{"formula": "Co4CuAgAl2", "sg": "Cmmm", "case": "+4.5% biaxial strain in the (001) plane, other dimensions held", "xc": "PBEsol+DMFT", "γ_el [mJ/(mol K²)]": 169.44}
{"formula": "hafnium diphosphide (HfP2)", "sg": "Pnma", "xc": "DFT (r2SCAN)", "distance to the convex hull [meV per atom]": 6, "cohesive energy per atom [eV per atom]": 5.39, "D(E_F) [per eV per atom]": 0.11, "γ_band [mJ/(mol K²)]": 0.81, "D_calc [g/cm^3]": 8.11, "formation energy with SOC [eV per atom]": -1.009, "measured": "density 8.165 g/cm³ (X-ray)"}
{"formula": "dibismuth triselenide (Bi2Se3)", "sg": "P2_1/m", "xc": "PET-OMAD-S (machine-learned potential)", "min. optical phonon freq. at Γ (imag. as negative) [cm^-1]": 35.27, "isotropically averaged linear thermal expansion coefficient (TEC) at room temperature [ppm/°C]": 11.43, "Grüneisen parameter at room temperature": 0.654, "isobaric heat capacity at room temperature [J/(mol K)]": 122.85, "entropy at 298.15 K [J/(mol K)]": 237.00, "measured": "Bi2Se3 (R-3m): linear thermal expansion coefficient 13.67 10⁻⁶/K (at 270 K, by x-ray diffraction, on a powder), Grüneisen parameter 1.4, heat capacity 124.3 J/(mol K) (298 K), standard entropy 240 J/(mol K) (298 K, value quoted from thermochemical handbooks)"}
{"formula": "Sc2RhGa2", "sg": "C2/m", "xc": "DFT (r2SCAN)", "distance to the convex hull [meV per atom]": 63, "cohesive energy per atom [eV per atom]": 4.64, "D(E_F) [per eV per atom]": 0.55, "γ_band [mJ/(mol K²)]": 6.45, "D_calc [g/cm^3]": 6.03}
{"formula": "Y3IrSn", "sg": "Cmcm", "xc": "DFT (r2SCAN)", "distance to the convex hull [meV per atom]": 101, "cohesive energy per atom [eV per atom]": 5.31, "D(E_F) [per eV per atom]": 0.81, "γ_band [mJ/(mol K²)]": 9.55, "D_calc [g/cm^3]": 7.08, "formation energy with SOC [eV per atom]": -0.752}
{"formula": "ScNbMnFe", "sg": "P4_2/mmc", "case": "+3% biaxial strain in the (001) plane", "xc": "PBEsol+DMFT", "γ_el [mJ/(mol K²)]": 20.116}
{"formula": "rock-salt europium monoselenide (EuSe)", "xc": "r²SCAN+rVV10", "distance to the convex hull [meV per atom]": 0.0, "cohesive energy per atom [eV per atom]": 4.90, "D(E_F) [per eV per atom]": 0.28, "γ_band [mJ/(mol K²)]": 1.32, "D_calc [g/cm^3]": 6.83, "measured": "cohesive energy 861.8 kJ/mol (atomisation enthalpy at 298.15 K, weighted average of three measurements, Knudsen effusion mass spectrometry), density 6.45 g/cm³ (halite)"}
{"formula": "ZrNi4Sn", "sg": "F-43m", "xc": "PBEsol+DMFT", "γ_el [mJ/(mol K²)]": 21.774}
{"formula": "BaPd2Ga", "sg": "R-3m", "case": "-1.5% biaxial strain in the (0001) plane", "xc": "PBEsol+DMFT", "γ_el [mJ/(mol K²)]": 4.664}
{"formula": "Mn3NiRh12", "sg": "P4/mmm", "xc": "DFT (r2SCAN)", "distance to the convex hull [meV per atom]": 21, "cohesive energy per atom [eV per atom]": 5.13, "D(E_F) [per eV per atom]": 1.10, "γ_band [mJ/(mol K²)]": 41.6, "D_calc [g/cm^3]": 11.16}
{"formula": "Cr3Fe", "sg": "R-3m", "xc": "PBEsol+DMFT", "γ_el [mJ/(mol K²)]": 27.180}
{"formula": "Co5CuAl6", "sg": "Cmmm", "xc": "PBEsol+DMFT", "γ_el [mJ/(mol K²)]": 26.65}
{"formula": "TiTaCo", "sg": "Fmmm", "case": "+4.5% biaxial strain in the (010) plane", "xc": "PBEsol+DMFT", "γ_el [mJ/(mol K²)]": 10.938}
{"formula": "FeAlTiO5", "sg": "Cmc2_1", "xc": "r²SCAN+U", "entropy of lattice vibrations at 50 K [J/(mol K)]": 3.2, "entropy of lattice vibrations at 100 K [J/(mol K)]": 20.8, "entropy of lattice vibrations at 200 K [J/(mol K)]": 72.0, "entropy of lattice vibrations at 298 K [J/(mol K)]": 122.4, "entropy of lattice vibrations at 600 K [J/(mol K)]": 237.6, "entropy of lattice vibrations at 1000 K [J/(mol K)]": 333.6}
{"formula": "half-Heusler FeZrTe", "xc": "DFT (r2SCAN)", "entropy of lattice vibrations at 50 K [J/(mol K)]": 5.7, "entropy of lattice vibrations at 100 K [J/(mol K)]": 24.9, "entropy of lattice vibrations at 200 K [J/(mol K)]": 62.7, "entropy of lattice vibrations at 298 K [J/(mol K)]": 89.4, "entropy of lattice vibrations at 600 K [J/(mol K)]": 139.8, "entropy of lattice vibrations at 1000 K [J/(mol K)]": 177.6}
{"formula": "PdAgGa4", "sg": "Fddd", "xc": "DFT (r2SCAN)", "distance to the convex hull [meV per atom]": 60, "cohesive energy per atom [eV per atom]": 3.23, "D(E_F) [per eV per atom]": 0.33, "γ_band [mJ/(mol K²)]": 4.62, "D_calc [g/cm^3]": 7.70}